{"compound": "trigonal TlCr3O8", "space_group": "#147", "method": "r2SCAN+U", "distance to the convex hull [meV per atom]": 7, "ρ [g/cm3]": 4.57, "energy of formation including the spin-orbit interaction [eV/atom]": -1.747}
{"compound": "tetragonal Mg3NbPt4", "space_group": "#123", "method": "r²SCAN", "⟨V_Bader⟩(Mg) [Å3]": 5.1, "⟨V_Bader⟩(Nb) [Å3]": 13.1, "⟨V_Bader⟩(Pt) [Å3]": 24.2}
{"compound": "Li", "space_group": "Fm-3m", "method": "r²SCAN", "remark": "metallic, and in good metals electrons carry most of the heat", "carrier thermal conductivity at room temperature according to the Wiedemann–Franz law [W/m·K]": 84, "K/G": 2.73, "longitudinal wave speed c_L [km s⁻¹]": 5.93, "v_t [km s⁻¹]": 2.94, "mean sound velocity v_m [km s⁻¹]": 3.30, "Debye temp. [K]": 356, "minimum lattice thermal conductivity κ_min [W/m·K]": 0.86, "observed": "Li (bcc, Im-3m): Debye temperature = 344 K; Li (cubic, Im-3m): longitudinal speed of sound = 5.868 km/s (0 K); Li (phase not stated): transverse speed of sound = 2820 m/s (83 K)"}
{"compound": "tetragonal Ba2AgTeO6", "space_group": "#87", "method": "r²SCAN", "distance to the convex hull [meV per atom]": 0.0, "cohesion energy [eV/atom]": 4.51, "ρ [g/cm3]": 6.82, "energy of formation including the spin-orbit interaction [eV/atom]": -1.874}
{"compound": "monoclinic Rb2B2Se7", "space_group": "#15", "method": "r2SCAN+rVV10", "minimum boron–selenium bond distance d_min [angstrom]": 2.04, "minimum rubidium–selenium bond distance d_min [angstrom]": 3.40}
{"compound": "tetragonal TaNb4C4", "space_group": "#87", "method": "r²SCAN", "real permittivity ε′ at 633 nm": 0.74, "optical dielectric constant (imaginary part, 633 nm)": 26}
{"compound": "Sr2Ti6O11N2", "space_group": "Cm", "method": "r²SCAN", "single-crystal elastic constant C44 [GPa]": 80.4, "single-crystal elastic constant C55 [GPa]": 49.2, "single-crystal elastic constant C66 [GPa]": 59.9, "single-crystal elastic constant C15 [GPa]": 4.5, "single-crystal elastic constant C25 [GPa]": 5.1, "single-crystal elastic constant C35 [GPa]": 20.7}
{"compound": "orthorhombic Ce2Li2O2TeS", "space_group": "#74", "method": "PBEsol", "maximum atom-resolved spin moment [μ_B]": 0.918}
{"compound": "orthorhombic Ba2MnInS5", "space_group": "#36", "method": "r2SCAN+rVV10", "n(Ba 5p) per atom summed over filled states": 6.0, "occupied Ba 5p band centre relative to the VBM [eV]": -11.94, "n(Mn 3d) per atom summed over filled states": 5.3, "occupied Mn 3d band centre relative to the VBM [eV]": -2.71, "n(In 5s) per atom summed over filled states": 0.9, "occupied In 5s band centre relative to the VBM [eV]": -6.03}
{"compound": "orthorhombic La2BiAsO6", "space_group": "#36", "method": "HSE06", "computed band gap [eV]": 3.48}
{"compound": "monoclinic MgZn3O4", "space_group": "#8", "system": "zinc-on-magnesium antisite, in the growth that favours it most", "method": "r2SCAN with HSE06 band edges", "remark": "Its formation energy is below zero at every Fermi level, so either the crystal takes up this defect in bulk, or a competing phase that would limit it isn't listed", "formation energy (E_F = E_g/2) [eV]": -0.11}
{"compound": "trigonal Hg3ZrSe2Br6", "space_group": "#164", "method": "r2SCAN+rVV10", "EFG V_zz (Br) [×10²¹ V/m²]": 15.1, "EFG asymmetry parameter η at the Br site": 0.38, "magnitude of C_Q(Br) [MHz]": 112, "highest NQR transition frequency for Br [MHz]": 57.6}
{"compound": "trigonal Mn2CoSi3", "space_group": "#143", "method": "r²SCAN", "remark": "the magnetic order is undecided", "magnetization M [μ_B/atom]": 0.68}
{"compound": "triclinic ZnGa2Se2S2", "space_group": "#1", "method": "r²SCAN", "single-crystal elastic constant C11 [GPa]": 69.2, "single-crystal elastic constant C12 [GPa]": 33.0, "single-crystal elastic constant C13 [GPa]": 37.2, "single-crystal elastic constant C22 [GPa]": 70.9, "single-crystal elastic constant C23 [GPa]": 37.5, "single-crystal elastic constant C33 [GPa]": 76.5}
{"compound": "monoclinic Ni2AgS4", "space_group": "#10", "system": "-2.4% biaxial strain in the (001) plane", "method": "HSE06", "N(E) within ~0.4 eV of E_F [states/eV per atom]": 0.112}
{"compound": "monoclinic Ca3Pt4Si2", "space_group": "#12", "method": "r²SCAN", "mean Bader charge on calcium atoms [e]": 1.42, "mean Bader charge on platinum atoms [e]": -1.56, "mean Bader charge on silicon atoms [e]": 0.99}
{"compound": "C8H7BrO2", "space_group": "P21", "method": "r2SCAN+rVV10", "volume per atom [Å^3/atom]": 10.2, "observed": "volume = 11.03 Å³/atom (298 K, diffraction)"}
{"compound": "tetragonal DyAgSe2", "space_group": "#109", "method": "r2SCANh", "volume per atom [Å^3/atom]": 24.6}
{"compound": "Fe2Pt9In", "space_group": "P4/mmm", "method": "r²SCAN", "minimum iron–platinum bond distance d_min [angstrom]": 2.71, "closest Pt–Pt contact distance [angstrom]": 2.72, "minimum platinum–indium bond distance d_min [angstrom]": 2.79}
{"compound": "tetragonal Ti4MnPd", "space_group": "#123", "method": "r²SCAN", "antiferromagnetic transition temperature [K]": 549, "molecular-field ordering temperature [K]": 822, "Weiss constant θ [K]": 783, "magnon band width [meV]": 292}
{"compound": "bixbyite indium oxide", "system": "+1.2% biaxial strain in the (001) plane", "method": "PBEsol", "remark": "doubtful", "ε(0)": 11.7}
{"compound": "tetragonal Mg3HfNi4", "space_group": "#123", "system": "neutral hydrogen interstitial, 32-atom cell", "method": "HSE12s", "N(E) within ~0.4 eV of E_F [states/eV per atom]": 0.430}
{"compound": "Ba2Al2O5", "space_group": "Imma", "system": "Ti on Al's site, site 4a at 0 0 0, in the growth that favours it most", "method": "r2SCAN with HSE06 band edges", "remark": "The perfect crystal gains by a distortion that a defect or a carrier set off in another calculation, so it is probably unstable at 0 K, and these numbers are for the undistorted form; Its formation energy is below zero at every Fermi level, so either the crystal takes up this defect in bulk, or a competing phase that would limit it isn't listed", "ΔE_f(q = +1) with the Fermi energy at the VBM [eV]": -3.97, "ΔE_f(q = -1) with the Fermi energy at the VBM [eV]": 3.41}
{"compound": "monoclinic Cs2Sc2US6", "space_group": "#12", "method": "r2SCAN+rVV10", "EFG V_zz (Cs) [×10²¹ V/m²]": -15.1, "EFG asymmetry parameter η at the Cs site": 0.01, "magnitude of C_Q(Cs) [MHz]": 1.25, "highest NQR transition frequency for Cs [MHz]": 0.269, "EFG V_zz (Sc) [×10²¹ V/m²]": 0.58, "EFG asymmetry parameter η at the Sc site": 0.05}